G0W0 with the Bethe-Salpeter equation (from r²SCAN) run on PbCO₃ [P2₁3] finished: lowest direct excitonic transition energy from G₀W₀ and the Bethe–Salpeter equation = 5.53 eV, theoretical E_b of the optical-gap exciton = 1.30 eV
DFT-r2SCAN run on PrMn₂Sb₃O₁₂ [P2] finished: volume per atom = 13 Å3/atom
r²SCAN+rVV10 run on Pb₃(CN₂)S₂ [Cmc2₁] finished: lowest Γ-point optical vibrational wavenumber = 19 cm^-1, top of the phonon spectrum at Γ with the LO–TO correction applied = 2038 cm^-1
HSE06@PBE run on GaBP2 [P-4m2] finished: theoretical lowest direct bandgap = 1.411 eV
DFT-PBE run on LaZnGa [P6₃mc] finished: shear modulus μ = 40.4 GPa, elastic modulus (E) = 99 GPa
DFT-PBE run on Ca₂PdCd [Amm2] (remark: without LO-TO splitting) finished: top zone-centre optical mode = 187 cm^-1
PET-OMat-S (machine-learned potential) run on NaSbF₆ [Fm3̄m] finished: volume per atom = 19 Å3/atom [experiment: volume = 17.13 Å³/atom (diffraction)]
DFT-PBE run on MnPdF₆ [Fm3̄m] finished: density = 3.65 g/cm³, cohesive energy = 3.68 eV per atom
r²SCAN+rVV10 run on PdTeSe [P3m1] finished: heat of formation = -0.3 eV per atom
r²SCAN+rVV10 run on CaB₂C₂ [I4/mcm] finished: density = 2.72 g/cm³, cohesive energy = 6.49 eV per atom
DFT-PBE run on Li₃SbS₃ [R3c] finished: density = 2.81 g/cm³, energy above the convex hull of competing phases = 13 meV atom⁻¹, cohesive energy = 3.35 eV per atom
r²SCAN+rVV10 run on Pd₂HgSb₂ [P2₁/m] finished: density = 10.10 g/cm³, energy above the convex hull of competing phases = 27 meV atom⁻¹, cohesive energy = 3.36 eV per atom, D(E_F) = 0.39 per eV per atom
DFT-PBEsol run on MgZn2-type ScTc₂ finished: heat of formation = -0.3 eV per atom
DFT-r2SCAN run on Tl₂TeBr₆ [P4/mnc] finished: density = 5.52 g/cm³, energy above the convex hull of competing phases = 7 meV atom⁻¹, cohesive energy = 2.30 eV per atom
DFT-PBE run on TaAs [I4₁md] finished: density = 12.08 g/cm³, energy above the convex hull of competing phases = -35 meV atom⁻¹, cohesive energy = 6.10 eV per atom, D(E_F) = 0.05 per eV per atom
DFT-PBE run on Li2O [Fm-3m], +0.75% shear strain between [001] and [110] finished: lowest zone-centre optic mode frequency (negative when imaginary) = 425.8 cm^-1